Calculated properties

compound, space group, case, measured, functional, remark, result
ZnIn2SeS3, P1, at T = 600 K, -, r2SCAN+rVV10, -, force from third-order IFCs as % of that from second-order IFCs at classical thermal displacements 27; four-phonon percentage of the total scattering rate of heat-carrying phonons 17; percentage contribution of tunneling to thermal conductivity 3
Ca3VN3, Cmcm, self-trapped hole, -, r2SCAN, no self-trapped carrier was found, self-trapping energy 0.00 eV
TiFe6Al5, C2/m, -, -, r2SCAN, -, nearest-neighbour bond length d(Fe–Al) 2.43 Å; dNN(Fe–Fe) 2.43 Å; nearest-neighbour bond length d(Ti–Fe) 2.52 Å
silicon diselenide, P2_1/c, "selenium-on-silicon antisite (Se_Si), on the 4e position, fractional coordinates 0.34, 0.15, 0.72", -, r2SCAN+rVV10 with HSE06 band edges, -, ε(−/2−) − Ev 2.52 eV; Ec − ε(−/2−) 0.57 eV
Zr2Ti2VN5, R-3m, "sodium dopant on a zirconium site (Na_Zr), 1 out of 8", -, r2SCAN, -, length of lattice vector a 3.080 Å; c-axis lattice parameter 37.60 Å; average of the 6 shortest interatomic distances from the doping site 2.299 Å
TiTaP, Pnma, -, -, r2SCAN, -, ε1 at 633 nm 3.0; ε2 at 633 nm 26
ZrNiCu4, F-43m, using the ZrAuCu4 cell parameters, -, r2SCAN-L, -, computed bandgap energy 0.00 eV
Ru3IrO8, Immm, -, -, "r2SCAN, from the optical spectrum", -, Drude plasma frequency 2.55 eV
tantala, C2/m, "uniaxial [001] strain of +2.4%, laterally clamped", -, r2SCAN, doubtful: it relaxed to a cell whose proportions differ from the given one's by over 8%, conduction-band effective mass 0.76 mₑ
RbSmS2, R-3m, at T = 600 K, -, r2SCAN+rVV10, -, lattice thermal conductivity (κl) along [100] 2.2 W/m·K; lattice thermal conductivity along [010] 2.2 W/m·K; c-axis lattice thermal conductivity 1.3 W/m·K
LaY3, R-3m, -, -, r2SCAN, -, occupation n_5d per La atom 2.5; band center ε_5d − EF of occupied La states -1.07 eV; occupation n_4f per La atom 0.1; band center ε_4f − EF of occupied La states -0.59 eV; occupation n_4d per Y atom 1.9; band center ε_4d − EF of occupied Y states -0.93 eV
Sr3S2Se, P-3m1, -, -, r2SCAN, -, conduction-band effective mass 0.41 mₑ
cubic perovskite strontium metasilicate, -, "(210)-oriented surface, terminated by a half-occupied layer of SrO over SiO2", -, r2SCAN, -, height of occupied surface states above the valence-band maximum (VBM) 0.18 eV; isotropic surface stress f (tensile positive) -1.8 N/m
Hf4Bi3Te, Pmmn, -, -, r2SCAN+D4, -, exfoliation energy per unit area 22.3 meV/Å^2; exfoliation energy E_exf (dispersion term omitted) 10.3 meV/Å^2
L12 TiPd3, Pm-3m, +0.75% biaxial strain in the (111) plane, -, HISS, "doubtful: the average over energy may be far from the value at the Fermi level itself, and can even change the other way", DOS near EF (about ±0.2 eV) 0.301 states/eV per atom
Ca2Au7Ge, P-4m2, -, -, r2SCAN, -, plasma frequency 4.18 eV; rms Fermi velocity ⟨v_F²⟩^(1/2) 6.62 ×10⁵ m/s; bulk resistivity × electron mean free path 20.2 ×10⁻¹⁶ Ω m²; minimum unscreened plasma frequency 3.96 eV; max. plasma freq. 4.28 eV; product of resistivity and electron mean free path along the most favourable axis 20.0 ×10⁻¹⁶ Ω m²
YZnF5, C2/c, holes, -, r2SCAN + SOC, -, thermopower at 600 K for a doping level of 1e+18 cm⁻³ 738 μV/K; thermopower at 600 K for a doping level of 1e+19 cm⁻³ 540 μV/K; thermopower at 600 K for a doping level of 1e+20 cm⁻³ 342 μV/K; thermopower at 600 K for a doping level of 1e+21 cm⁻³ 144 μV/K
Sr2ZnN2, C2/m, -, -, PBEsol, -, "softest optical mode frequency at q = 0 (negative if unstable) 93.90 cm^-1; κl,avg (300 K) 3.200 W/m·K; κl,avg (300 K, no isotope scattering) 3.216 W/m·K"
Ag3Bi3SnSe8, R-3m, electron transport, -, HSE06 + SOC, -, thermopower at 600 K for a doping level of 1e+18 cm⁻³ -199 μV/K; thermopower at 600 K for a doping level of 1e+19 cm⁻³ -353 μV/K; thermopower at 600 K for a doping level of 1e+20 cm⁻³ -191 μV/K; thermopower at 600 K for a doping level of 1e+21 cm⁻³ -53 μV/K
C4H5AgN2, P2_1/c, -, -, r2SCAN+rVV10, -, shear elastic modulus 14.8 GPa; Young's modulus E 36.8 GPa; Poisson's coefficient ν 0.25; density ρ 2.69 g/cm^3; inverse volume compressibility 18.2 GPa; universal anisotropy index A^U 4.5
AgInSiSe4, I-4, -, -, r2SCAN+rVV10 and r2SCAN, -, conduction-band Fröhlich electron–phonon coupling constant 0.431; electron polaron stabilization energy 11 meV; m*_pol (electron) 0.21 mₑ; hole Fröhlich coupling constant 1.08; stabilisation energy of the hole polaron 27 meV; hole polaron effective mass 1.4 mₑ
K4WO5, I4, under biaxial strain of +2% in the (110) plane, -, PBEsol+D3(BJ)-ATM, -, mean atomic volume 17.0 Å3/atom
GaAl2N3, Cc, interstitial aluminum (Al_i), -, HSE06, -, ε(3+/+) − Ev 3.44 eV; Ec − ε(3+/+) 1.13 eV; ε(+/0) − Ev 4.15 eV; Ec − ε(+/0) 0.42 eV
OsGa2, Fddd, "neutral osmium monovacancy (V_Os), 36-atom supercell, Ga-rich conditions", -, r2SCAN, -, formation energy 1.30 eV
Np2PuS6, Immm, -, -, HSE06, -, computed bandgap energy 1.10 eV
Ge2S3Te, -, "sheet, -1.6% biaxial strain in its plane", -, r2SCAN, doubtful, strain energy 7.075 meV per atom
Ta4CoSi, P4/mcc, -, -, r2SCAN, -, 5d-projected local density of states at the Fermi level per eV per tantalum atom 0.79; 3d-projected local density of states at the Fermi level per eV per cobalt atom 0.55; 3p-projected local density of states at the Fermi level per eV per silicon atom 0.067
MgNiCo3O8, R-3m, -, -, r2SCAN+U, -, abs(CQ) for Ni 2.41 MHz; highest pure quadrupole resonance frequency of nickel 1.20 MHz; Co-site Vzz -14.8 ×10²¹ V/m²; asymmetry parameter η of the Co EFG tensor 0.48; abs(CQ) for Co 150 MHz; highest pure quadrupole resonance frequency of cobalt 31.5 MHz
CsLa3P2Se2, R-3m, -, -, HSE06, -, formation energy per atom -1.89 eV atom⁻¹
La2NiRh, Amm2, -, -, r2SCAN, -, C11 91.9 GPa; C12 66.5 GPa; C13 63.7 GPa; C22 107 GPa; C23 48.0 GPa; C33 76.8 GPa
NaCl-type tin antimonide, -, -, "SnSb (rhombohedral, incommensurately modulated superlattice, R-3m): Debye temperature 208 K (calorimetric, specific heat)", r2SCAN+rVV10, "metallic, and in good metals electrons carry most of the heat", B/G 1.83; longitudinal sound velocity 3.88 km/s; sound velocity vT (shear mode) 2.18 km/s; vm 2.43 km/s; θD 237 K; theoretical minimum κL 0.49 W/m·K
Sr3AlO4F, I4/mcm, "(112)-oriented surface, terminated by a half-occupied layer of Sr4O2 over 2 O", -, r2SCAN, -, outward displacement of the outermost O atoms relative to the slab centre -0.22 Å